First-principles data

Crystal & Symmetry & Case & Theory & Remark & Result & lab value \\
\hline
PbLaO2Cl & P21/m & - & r²SCAN & - & formation energy from the elements -2.58 eV atom⁻¹ & - \\
NbTa$_{3}$ & Fm$\bar{3}$m & - & r²SCAN & - & calculated band gap 0.00 eV & - \\
KSn2(PO4)3 & R-3c & - & r²SCAN & has imaginary modes; without LO-TO splitting & highest-frequency Γ mode without LO–TO splitting 1220 cm^-1 & - \\
Bi$_{2}$Ca$_{2}$Sr$_{2}$S & I4/mmm & electrons in the conduction band & r2SCAN + SOC & The undoped crystal's own electrons and holes change the coefficient by 10 μV/K or more up to 10¹⁸ per cm³ at 900 K, and the second set's often at heavier doping and lower temperature too. Those values hang on the gap, and on giving electrons and holes the same relaxation time. r2SCAN usually makes a gap too narrow & S (300 K, doping 1e+18 cm⁻³) -353 μV K⁻¹; S (300 K, doping 1e+19 cm⁻³) -170 μV K⁻¹; S (300 K, doping 1e+20 cm⁻³) -59 μV K⁻¹; S (300 K, doping 1e+21 cm⁻³) -38 μV K⁻¹ & - \\
ZnCd$_{2}$MgO$_{4}$ & Imma & - & r2SCAN+rVV10 & - & atomic volume 11.2 A^3/atom & - \\
SmNdO$_{2}$Se & P3m1 & - & r²SCAN & - & minimum Sm–O interatomic distance 2.33 Å; minimum Nd–O interatomic distance 2.38 Å; minimum Sm–Se interatomic distance 3.04 Å & - \\
AgRuF6 & F-43m & - & r²SCAN & - & net magnetization 0.00 μB/atom & - \\
Al$_{18}$Ti$_{2}$Mg$_{3}$ & Fd$\bar{3}$m & - & r²SCAN & - & elastic shear modulus 55.7 GPa; Young's modulus 138 GPa; Poisson's ratio (μ) 0.24; ρ 2.76 g cm⁻³; B 86.8 GPa; Ranganathan–Ostoja-Starzewski anisotropy index 0.03 & - \\
Sn$_{2}$SiGe$_{3}$ & P1 & Bi atom occupying a Ge lattice site (site 3 of 6), substituted fraction x = 1/12 & GGA-PBEsol & doubtful & substitutional energy 0.84 eV & - \\
ThCr2Si2-type Co$_{2}$SrSi$_{2}$ & I4/mmm & +0.5% (001) biaxial strain & r²SCAN & - & cell parameter a 3.923 Å; c 10.78 Å; ρ 5.237 g cm⁻³; average nearest-neighbor distance ⟨d$_{NN}$⟩ 2.438 Å; d$_{min}$(Sr–first shell) 3.202 Å; maximum distance from Sr to its first-shell neighbors 3.334 Å & unstrained Co2SrSi2 (I4/mmm): a = 3.974 Å (powder X-ray diffraction) \\
Ba$_{2}$CuHgO$_{4}$ (Hg-1201) & P4/mmm & - & r2SCAN+U & - & O 2p PDOS per atom integrated over occupied states 5.2; centroid of the occupied O 2p PDOS (E$_{VBM}$ = 0) -2.55 eV & - \\
ZrTi6Bi6 & P6/mmm & - & r²SCAN & metallic, and in good metals electrons carry most of the heat & bulk modulus divided by modulus of rigidity 1.70; v$_{l}$ 4.15 km s⁻¹; shear sound velocity 2.38 km s⁻¹; Debye sound velocity v$_{D}$ 2.65 km s⁻¹; θ$_{D}$ 283 K; theoretical minimum κ$_{L}$ 0.64 W/m·K & - \\
NiRh2O4 & I41/amd & - & HSE & - & clamped-ion dielectric permittivity ε(∞) 6.20; optical index n 2.49; birefringence Δn 0.004; below-gap reflectance 0.182; electronic polarizability 11.7 Å³ per formula unit & - \\
Mg2AgZn & Pmmm & - & r²SCAN & - & formation energy from the elements -0.14 eV atom⁻¹ & - \\
TiPaBr$_{6}$ & C2/m & - & r2SCAN+U+rVV10 shifted to the HSE06 gap & - & calculated offset of the absorption onset above the band gap 0.57 eV; direct absorption edge (α = 10 μm⁻¹) 3.01 eV; direct absorption coefficient at 589 nm 0.00 per μm; ideal solar cell efficiency η (thickness L = 0.5 μm, direct absorption) 6.0 % & - \\
HoKRb$_{2}$F$_{6}$ & P2$_{1}$/c & - & r²SCAN & - & mean on-site force constant Φ$_{ii}$ of Rb 35 N/m; mean on-site force constant Φ$_{ii}$ of K 58 N/m; mean on-site force constant Φ$_{ii}$ of Ho 315 N/m; mean on-site force constant Φ$_{ii}$ of F 77 N/m & - \\
NiGe$_{3}$P$_{4}$ & I$\bar{4}$2m & - & r²SCAN & - & vibrational Helmholtz free energy at 50 K 48 meV/atom; vibrational Helmholtz free energy at 100 K 45 meV/atom; vibrational Helmholtz free energy at 200 K 33 meV/atom; vibrational Helmholtz free energy at 298 K 12 meV/atom; vibrational Helmholtz free energy at 600 K -93 meV/atom; vibrational Helmholtz free energy at 1000 K -291 meV/atom & - \\
ZnZr$_{4}$Sc$_{5}$ & P4/mmm & - & r²SCAN & - & unscreened free-carrier plasma energy ħω_p 2.73 eV; lowest principal unscreened plasma frequency 1.57 eV; lowest plasmon energy ħω_pl 14.71 eV; plasmonic FOM (−Re ε/Im ε) at 633 nm 0.13; solar absorptance at zero transmittance 40 %; light transmittance τ$_{v}$ of a 10 nm layer 28 % & - \\
Ca$_{3}$Li$_{4}$Si$_{2}$N$_{6}$(001) surface & C2/m & - & r²SCAN & - & surface formation energy 1.16 J m-2 & - \\
Tl2HfCl6 & Fm-3m & - & r2SCAN+rVV10 & - & electron DOS mass m$_{de}$ 5.3 m_e; CB effective density of states at 300 K 3e+20 cm^-3; energy difference between the first and second conduction bands 0.00 eV; hole effective mass 1.5 m_e; valence-band density-of-states effective mass 5.6 m_e; VB effective density of states at 300 K 3.3e+20 cm^-3 & - \\
MnOHCl(101) surface & Pnma & outermost layer Cl, subsurface Cl & r2SCAN+U+rVV10 & - & displacement of surface chlorine atoms away from the middle of the slab -0.73 Å & - \\
Ta2N & P-31m & dilute Fe solute & r²SCAN & it replaces Ta & enthalpy of solution at saturation 1.61 eV; volume change -2.7 Å³ per solute atom; impurity magnetic moment 3.0 Bohr magnetons & - \\
Pu$_{3}$Ba$_{4}$O$_{10}$ & I4/mmm & - & r²SCAN & - & m$_{e}$* (∥ ab) 3.2 m_e; c-axis electron effective mass 8.1 m_e & - \\
rock-salt RbBr & Fm-3m & - & PET-MAD, harmonic, on a structure that the potential relaxed and DFT didn't & without LO-TO splitting & highest-frequency Γ mode without LO–TO splitting 87 cm^-1 & RbBr (Fm-3m): highest zone-centre phonon = 88 cm⁻¹ (film, far-infrared transmission) \\
AgMgSr & P$\bar{6}$2m & - & r²SCAN & - & EFG V$_{zz}$ (Sr) -1.64 ×10²¹ V/m²; strontium electric field gradient (EFG) asymmetry parameter 0.95; magnitude of the Sr quadrupole coupling constant 12.1 MHz; highest NQR transition frequency for Sr 1.86 MHz; EFG V$_{zz}$ (Mg) 0.53 ×10²¹ V/m²; magnesium electric field gradient (EFG) asymmetry parameter 0.84 & - \\
Ir$_{3}$SnBa$_{2}$O$_{12}$ & C2 & 119Sn Mössbauer spectrum & r²SCAN & - & δ$_{IS}$ (Sn, rel. to CaSnO$_{3}$ or SnO$_{2}$) 0.22 mm/s; quadrupole splitting ΔE$_{Q}$ of Sn -0.55 mm/s; EFG V$_{zz}$ (Sn) 6.36 ×10²¹ V/m²; tin electric field gradient (EFG) asymmetry parameter 0.53 & - \\
Be$_{3}$MgSeTe$_{3}$ & R3m & - & SG4 & - & electron effective mass 0.36 m_e & - \\
ErNaCs$_{2}$Cl$_{6}$ & Fm$\bar{3}$m & H interstitial defect, in the growth limit that most favours this defect & r2SCAN+rVV10 with HSE06 band edges & - & formation energy at the VBM for charge state +1 -0.89 eV; formation energy at the VBM for charge state 0 3.17 eV; formation energy at the VBM for charge state -1 6.63 eV & - \\
HfCuKSe$_{2}$S & Cmcm & - & r²SCAN & - & root-mean-square displacement of potassium atoms along a at 298 K 0.134 Å; rms displacement u$_{rms}$ of K along [010] at T = 298 K 0.136 Å; rms thermal displacement of K atoms parallel to c at 298 K 0.145 Å; root-mean-square displacement of copper atoms along a at 298 K 0.127 Å; rms displacement u$_{rms}$ of Cu along [010] at T = 298 K 0.124 Å; rms thermal displacement of Cu atoms parallel to c at 298 K 0.106 Å & - \\
Zn$_{11}$ZrMg & C2/m & - & r²SCAN & - & absorption cross section per unit volume of a small sphere in water from 400 to 700 nm 7.9 μm²/μm³; absorption cross section per unit volume of a small sphere in water from 700 to 1350 nm 3.9 μm²/μm³ & - \\
BaSrHf2O6 & I-42m & - & r²SCAN & - & calculated min. direct gap (incl. SOC) 4.40 eV & - \\
monolayer gallium germanium telluride stacked on monolayer palladium disulfide & - & - & HSE06 with r2SCAN's spin-orbit shift & - & calculated E$_{g}$(bottom layer) 2.21 eV; calculated E$_{g}$(top layer) 1.58 eV & - \\